Within r2SCAN+U, CuPtWO6 [Pc] is found to have a nearest-neighbour W–O distance of 1.85 angstrom, a nearest-neighbour Cu–O distance of 1.94 angstrom and a nearest-neighbour Pt–O distance of 1.95 angstrom.
Within r2SCAN with spin–orbit coupling, NdCuOTe [P4/nmm] is found to have an intrinsic Seebeck coefficient at 900 K of 38 uV/K.
AuGaTe₂ [Ibam] was studied in r2SCAN+rVV10, where its total magnetic moment per atom equals 0.0 Bohr magnetons per atom.
Within LDA, Ga₄AlAsBi₄ [Imm2] is found to have a DOS near EF (about ±0.2 eV) of 0.083 states/eV per atom.
Within r2SCAN+D3(BJ), K₂CaGeO₄ [I-4] is found to have a static dielectric constant of 12.
Within r2SCAN with HSE06 band edges, F on O's site in Li4WO5 [P-1] (site 2i at 0.28 0.01 0.25, in the growth that favours it most) (remark: further charges may be stable) is found to have a formation energy (charge +1, Fermi level at VBM) of -3.18 eV, a formation energy (charge 0, Fermi level at VBM) of 0.74 eV and a formation energy (charge -1, Fermi level at VBM) of 5.33 eV.
BaPd₂F₁₁ [I4/mcm] was studied in r2SCAN, where its saturation magnetization equals 0.050 T and its electron spin polarisation at εF equals -97 %.
K₇TaAs₄ [Pmn2₁] was studied in r2SCAN+rVV10, where its volume equals 32 Å³/atom. Measurements on K7TaAs4 (Pmn21) find a volume of 32.23 Å³/atom (diffraction).
Within r2SCAN+rVV10, C₇H₅N₃O [P2₁/c] is found to have a volume of 10 Å³/atom.
Ca3Mn2O8 [R-3m] was studied in r2SCAN+U, where its crystallographic density Dx equals 3.69 g cm⁻³.
Within r2SCAN, CaMnFeC₂ [I-4m2] is found to have a Ca 3d PDOS at EF (states/eV/Ca atom) of 0.20, a Mn 3d PDOS at EF (states/eV/Mn atom) of 0.53, a Fe 3d PDOS at EF (states/eV/Fe atom) of 1.03 and a C 2p PDOS at EF (states/eV/C atom) of 0.16.
Within r2SCAN with HSE06 band edges, Sn on Bi's site in CaBi2HfO6 [R3] (site 3a at 0 0 0.71) is found to have a charge-state transition level (+/-) referenced to the VBM of 2.28 eV and a charge-state transition level (+/-) under the CBM of 2.00 eV.
Ca3Al2Ge2 [Immm] was studied in r2SCAN, where its unscreened plasma energy ħω_pl equals 2.6 eV, its Fermi-surface rms of the electron group velocity equals 0.52 ×10⁶ m/s, its logarithmic average phonon frequency ω_log equals 17 meV, its Allen–Dynes root-mean-square phonon frequency ω2 equals 21 meV, its electron-phonon coupling constant λ times mean square phonon energy equals 120 meV² and its phonon energy at which the cumulative electron-phonon coupling λ(ω) reaches half its total equals 17 meV.
LiSc₂Pt₂ [Immm] was studied in r2SCAN, where its shear modulus μ equals 34 GPa and its Young's modulus of elasticity equals 93 GPa.
YTaAl [P4/nmm] was studied in r2SCAN+SOC, where its DOS near EF (about ±0.2 eV) equals 0.606 states/eV per atom.
AlN [P42/mnm] was studied in r2SCAN, where its nearest-neighbour Al–N distance equals 1.86 angstrom.